{"formula": "Nd2Ti3O9", "sg": "C2/m", "xc": "HSE06 hybrid DFT", "remark": "4f levels left out", "calculated band gap [eV]": 3.52}
{"formula": "triclinic MnZnNa₃O₅", "sg": "P1", "xc": "DFT (PBEsol)", "calculated band gap [eV]": 1.22}
{"formula": "rhombohedral NiRu", "sg": "R-3m", "xc": "optB86b-vdW", "calculated band gap [eV]": 0.00}
{"formula": "zincblende cadmium selenide", "sg": "F-43m", "case": "uniaxial strain ε = -0.8% along [001]", "measured": "unstrained CdSe (zincblende, F-43m): band gap = 1.7 eV (300 K)", "xc": "HSE06@PBE", "calculated band gap [eV]": 1.35}
{"formula": "tetragonal InScN₂", "sg": "P-4m2", "case": "under biaxial strain of +2% in the (001) plane", "xc": "GW (G₀W₀@PBE)", "calculated band gap [eV]": 2.15}
{"formula": "orthorhombic ReNbSi₄", "sg": "Cmmm", "xc": "r2SCAN meta-GGA", "calculated band gap [eV]": 0.00}
{"formula": "c-boron arsenide", "case": "P = 2.5 GPa", "measured": "BAs (zincblende, F-43m) at ambient pressure: band gap = 1.82 eV", "xc": "GW (G₀W₀@PBE)", "calculated band gap [eV]": 1.76}
{"formula": "marshite (copper(I) iodide)", "measured": "band gap = 2.95 eV (sphalerite, 298 K, direct)", "xc": "HSE06+D3", "calculated band gap [eV]": 2.74}
{"formula": "FeVMoO7", "sg": "R3", "xc": "r2SCAN+U", "calculated band gap [eV]": 2.68}
{"formula": "rocksalt titanium nitride", "case": "uniaxial strain ε = +1.6% along [111]", "measured": "unstrained TiN (rock-salt (B1), Fm-3m): band gap = 0 eV (a metal, no gap)", "xc": "optB88-vdW", "calculated band gap [eV]": 0.00}
{"formula": "monoclinic SnSiO₄", "sg": "P2₁", "xc": "mBJ", "calculated band gap [eV]": 4.49}
{"formula": "full-Heusler SnNi₂Hf", "sg": "Fm-3m", "measured": "band gap = 0 eV (Heusler, a metal, no gap)", "xc": "DFT-LDA", "calculated band gap [eV]": 0.00}
{"formula": "rhombohedral Cd₂AsBr", "sg": "R3m", "case": "P = 2 GPa", "xc": "AM05", "calculated band gap [eV]": 0.00}
{"formula": "HZO", "sg": "P4/mmm", "xc": "HSE06@PBE", "calculated band gap [eV]": 5.24}
{"formula": "rhombohedral AcRa₂SbO₆", "sg": "R-3", "xc": "HSE06 with spin-orbit coupling", "calculated band gap [eV]": 4.88}
{"formula": "orthorhombic GaInPAs", "sg": "Pmm2", "xc": "DFT (PBE)", "calculated band gap [eV]": 0.34}
{"formula": "wurtzite cadmium sulfide", "sg": "P6₃mc", "case": "(0001) biaxial strain, ε∥ = +1.5%, ε⊥ = 0", "measured": "unstrained CdS (P63mc): band gap = 2.4 eV (bulk)", "xc": "MS2", "calculated band gap [eV]": 1.46}
{"formula": "monoclinic MnMgS₄", "sg": "P2₁/c", "xc": "r2SCAN meta-GGA", "calculated band gap [eV]": 1.42}
{"formula": "KLiF2", "sg": "C2/c", "xc": "HSE06 hybrid DFT", "calculated band gap [eV]": 8.43}
{"formula": "half-Heusler TiPtGe", "sg": "F-43m", "case": "at 6 GPa", "xc": "HSE06 hybrid DFT", "calculated band gap [eV]": 1.75}
{"formula": "HfTi2S6", "sg": "P-31m", "xc": "HSE06 hybrid DFT", "calculated band gap [eV]": 1.08}
{"formula": "cubic AuScGe", "sg": "F-43m", "case": "fixed ScAuSn cell", "xc": "HSE06 hybrid DFT", "calculated band gap [eV]": 0.49}
{"formula": "tetragonal barium peroxide", "xc": "GW (G₀W₀@PBE)", "calculated band gap [eV]": 3.90}
{"formula": "LaSF", "sg": "P4/nmm", "measured": "band gap = 2.8 eV (optical absorption edge)", "xc": "HSE06 hybrid DFT", "calculated band gap [eV]": 2.41}